Calculations on Sc₄OsCl₄ (scandium osmium chloride) (space group C2/c, #15) with DFT (r2SCAN) yield an isochoric heat capacity (50 K) of 46.8 J/(mol K), an isochoric heat capacity (100 K) of 129.6 J/(mol K), an isochoric heat capacity (200 K) of 191.7 J/(mol K), an isochoric heat capacity (298 K) of 208.8 J/(mol K), an isochoric heat capacity (600 K) of 220.5 J/(mol K) and an isochoric heat capacity (1000 K) of 223.2 J/(mol K). With DFT (r2SCAN), we obtain for Cu4(NH3)(CN2)2 (space group P63mc) an isochoric heat capacity (50 K) of 64 J/(mol K), an isochoric heat capacity (100 K) of 120 J/(mol K), an isochoric heat capacity (200 K) of 182 J/(mol K), an isochoric heat capacity (298 K) of 217 J/(mol K), an isochoric heat capacity (600 K) of 270 J/(mol K) and an isochoric heat capacity (1000 K) of 302 J/(mol K). With r²SCAN+U, we obtain for MnVF₅ (manganese vanadium fluoride) (space group C2/c, #15) an isochoric heat capacity (50 K) of 31.5 J/(mol K), an isochoric heat capacity (100 K) of 75.6 J/(mol K), an isochoric heat capacity (200 K) of 124.6 J/(mol K), an isochoric heat capacity (298 K) of 146.3 J/(mol K), an isochoric heat capacity (600 K) of 166.6 J/(mol K) and an isochoric heat capacity (1000 K) of 171.5 J/(mol K). With DFT (r2SCAN), we obtain for clinopyroxene zinc metasilicate (ZnSiO3) an isochoric heat capacity (50 K) of 13.0 J/(mol K), an isochoric heat capacity (100 K) of 34.0 J/(mol K), an isochoric heat capacity (200 K) of 65.0 J/(mol K), an isochoric heat capacity (298 K) of 84.0 J/(mol K), an isochoric heat capacity (600 K) of 109.5 J/(mol K) and an isochoric heat capacity (1000 K) of 118.5 J/(mol K). Experimentally, it has a heat capacity of 84.8 J/(mol K) (monoclinic, 298 K). With r²SCAN+U, we obtain for CaVF5 (space group C2/c) an isochoric heat capacity (50 K) of 28.7 J/(mol K), an isochoric heat capacity (100 K) of 72.1 J/(mol K), an isochoric heat capacity (200 K) of 123.2 J/(mol K), an isochoric heat capacity (298 K) of 145.6 J/(mol K), an isochoric heat capacity (600 K) of 165.9 J/(mol K) and an isochoric heat capacity (1000 K) of 171.5 J/(mol K). Calculations on K₃PdH₅ (potassium palladium hydride) (space group P4/mbm, #127) with DFT (r2SCAN) yield an isochoric heat capacity (50 K) of 56.7 J/(mol K), an isochoric heat capacity (100 K) of 90.9 J/(mol K), an isochoric heat capacity (200 K) of 122.4 J/(mol K), an isochoric heat capacity (298 K) of 144.9 J/(mol K), an isochoric heat capacity (600 K) of 184.5 J/(mol K) and an isochoric heat capacity (1000 K) of 205.2 J/(mol K). With r²SCAN+U, we obtain for YMnTeO₆ (space group C2/c, #15) an isochoric heat capacity (50 K) of 20.7 J/(mol K), an isochoric heat capacity (100 K) of 62.1 J/(mol K), an isochoric heat capacity (200 K) of 128.7 J/(mol K), an isochoric heat capacity (298 K) of 166.5 J/(mol K), an isochoric heat capacity (600 K) of 206.1 J/(mol K) and an isochoric heat capacity (1000 K) of 217.8 J/(mol K). With DFT (r2SCAN), we obtain for Y2O2(SeO4) (space group I41/acd) an isochoric heat capacity (50 K) of 23.4 J/(mol K), an isochoric heat capacity (100 K) of 68.4 J/(mol K), an isochoric heat capacity (200 K) of 133.2 J/(mol K), an isochoric heat capacity (298 K) of 167.4 J/(mol K), an isochoric heat capacity (600 K) of 205.2 J/(mol K) and an isochoric heat capacity (1000 K) of 216.9 J/(mol K). Calculations on RuC₄O₄F₆ (space group P1̄, #2) with r²SCAN+rVV10 yield an isochoric heat capacity (50 K) of 57 J/(mol K), an isochoric heat capacity (100 K) of 106 J/(mol K), an isochoric heat capacity (200 K) of 174 J/(mol K), an isochoric heat capacity (298 K) of 222 J/(mol K), an isochoric heat capacity (600 K) of 304 J/(mol K) and an isochoric heat capacity (1000 K) of 344 J/(mol K). With r²SCAN+U, we obtain for CoPt₂O₆ (cobalt platinum oxide) (space group P3̄1m, #162) an isochoric heat capacity (50 K) of 21.6 J/(mol K), an isochoric heat capacity (100 K) of 61.2 J/(mol K), an isochoric heat capacity (200 K) of 126.0 J/(mol K), an isochoric heat capacity (298 K) of 165.6 J/(mol K), an isochoric heat capacity (600 K) of 206.1 J/(mol K) and an isochoric heat capacity (1000 K) of 217.8 J/(mol K). With r²SCAN+U, we obtain for α-Sr₂VO₄ an isochoric heat capacity (50 K) of 24.5 J/(mol K), an isochoric heat capacity (100 K) of 67.2 J/(mol K), an isochoric heat capacity (200 K) of 119.0 J/(mol K), an isochoric heat capacity (298 K) of 142.8 J/(mol K), an isochoric heat capacity (600 K) of 165.2 J/(mol K) and an isochoric heat capacity (1000 K) of 170.8 J/(mol K). In the lab, it shows a heat capacity of 158 J/(mol K) (280.4 K, quoted from the authors' unpublished work). With r²SCAN+rVV10, we obtain for BiCuS2 (space group Pnma) an isochoric heat capacity (50 K) of 35.6 J/(mol K), an isochoric heat capacity (100 K) of 62.8 J/(mol K), an isochoric heat capacity (200 K) of 86.0 J/(mol K), an isochoric heat capacity (298 K) of 93.2 J/(mol K), an isochoric heat capacity (600 K) of 98.0 J/(mol K) and an isochoric heat capacity (1000 K) of 99.2 J/(mol K). With r²SCAN+rVV10, we obtain for BaAgAs (space group P63/mmc) an isochoric heat capacity (50 K) of 39.6 J/(mol K), an isochoric heat capacity (100 K) of 61.5 J/(mol K), an isochoric heat capacity (200 K) of 71.1 J/(mol K), an isochoric heat capacity (298 K) of 72.9 J/(mol K), an isochoric heat capacity (600 K) of 74.4 J/(mol K) and an isochoric heat capacity (1000 K) of 74.7 J/(mol K). With DFT (r2SCAN), we obtain for Pd3B (space group Pnma) an isochoric heat capacity (50 K) of 26.0 J/(mol K), an isochoric heat capacity (100 K) of 56.4 J/(mol K), an isochoric heat capacity (200 K) of 80.8 J/(mol K), an isochoric heat capacity (298 K) of 90.0 J/(mol K), an isochoric heat capacity (600 K) of 97.2 J/(mol K) and an isochoric heat capacity (1000 K) of 98.8 J/(mol K). Calculations on zeta′-Au₅Sn with DFT (r2SCAN) yield an isochoric heat capacity (50 K) of 105.0 J/(mol K), an isochoric heat capacity (100 K) of 135.0 J/(mol K), an isochoric heat capacity (200 K) of 145.8 J/(mol K), an isochoric heat capacity (298 K) of 147.6 J/(mol K), an isochoric heat capacity (600 K) of 149.4 J/(mol K) and an isochoric heat capacity (1000 K) of 149.4 J/(mol K). With r²SCAN+U+rVV10, we obtain for NH4Co(HCO2)Cl2 (space group C2/c) an isochoric heat capacity (50 K) of 38 J/(mol K), an isochoric heat capacity (100 K) of 92 J/(mol K), an isochoric heat capacity (200 K) of 143 J/(mol K), an isochoric heat capacity (298 K) of 164 J/(mol K), an isochoric heat capacity (600 K) of 206 J/(mol K) and an isochoric heat capacity (1000 K) of 241 J/(mol K).